Calculated properties

crystal; symmetry; case; method; result; experiment
BaCa2BiAs; P4mm; holes; HSE06+SOC; "maximum power factor divided by relaxation time at 300 K 6.7 ×10¹⁰ W/(m K² s); maximum power factor divided by relaxation time at 600 K 15 ×10¹⁰ W/(m K² s); maximum power factor divided by relaxation time at 900 K 17 ×10¹⁰ W/(m K² s)"; -
C1 Ca2 Ru2 Si2; C2/m; -; r²SCAN; worst-axis ρ0λ 56.9 ×10⁻¹⁶ Ω m²; -
15R-BaMnO3; -; -; r2SCAN+U; "Pugh ratio (K/G) 2.17; longitudinal wave velocity 5.39 km/s; shear-wave speed cs 2.88 km/s; Debye-averaged speed of sound 3.22 km/s; Debye temperature (ΘD) 405 K; lower limit of lattice thermal conductivity 1.1 W m-1 K-1"; Debye temperature = 358 K (15R hexagonal perovskite, ceramic, calorimetric, relaxation calorimetry)
Ca1 Fe1 O7 P2; P21/c; -; r2SCAN+U; formation energy per atom -2.65 eV/atom; -
Al2 Mg1 O4; I41/amd; W replacing Mg, 1-in-4 replacement; PBE0-1/3; "computed largest gap near EF 3.682 eV; computed electronic gap between occupied and empty levels 0.000 eV; M_tot per cell 4 μB; maximum site-projected spin moment 2.827 μB"; -
Pm-3m NbIr3(110) on Fm-3m CeO2(110); -; -; r2SCAN+rVV10; "minimum interfacial distance 2.03 Å; interfacial dipole 1.33 eV"; -
Mg1 Sn4 V1; I4/mcm; -; r²SCAN; volume per atom 23.1 Å³ per atom; -
P1 S4 Sc1; P-1; temp. 600 K; r2SCAN+rVV10; "κph 1.7 W m-1 K-1; isotopically pure lattice thermal conductivity 1.7 W m-1 K-1; lattice thermal conductivity at a grain size of 100 nm 1.4 W m-1 K-1; lattice thermal diffusivity αL 0.97 mm²/s; CV 1.80 MJ/(m³ K); anharmonic linewidth/frequency (heat-capacity-weighted, %) 3.9"; -